Calculated properties

compound & symmetry & case & lab value & functional & mean atomic volume [A^3/atom] \\
\hline
Cs7Ca4(N3)15 & P-1 & - & volume 17.97 Å³/atom (diffraction) & r2SCAN & 18.0 \\
sodium gallium hydride (NaGaH4) & Cmcm & - & volume 13.32 Å³/atom (diffraction) & r2SCAN & 13.0 \\
BiTiO3Cl & C2/m & - & - & r2SCAN+rVV10 & 15.8 \\
Ti2Au2CuZnAl2 & P-4m2 & - & - & r2SCAN & 15.4 \\
intermetallic Ca4Ga2Sn5 & P2/m & - & - & r2SCAN & 25.7 \\
ordered BeSe0.25Te0.75 & P-4m2 & pressure: 4 GPa & - & HSE06 & 19.8 \\
Ca7MgNb8F48 & P-1 & - & - & r2SCAN & 17.1 \\
SiC & Pnnm & - & SiC (R3m): volume 10.36 Å³/atom (diffraction) & r2SCAN & 10.5 \\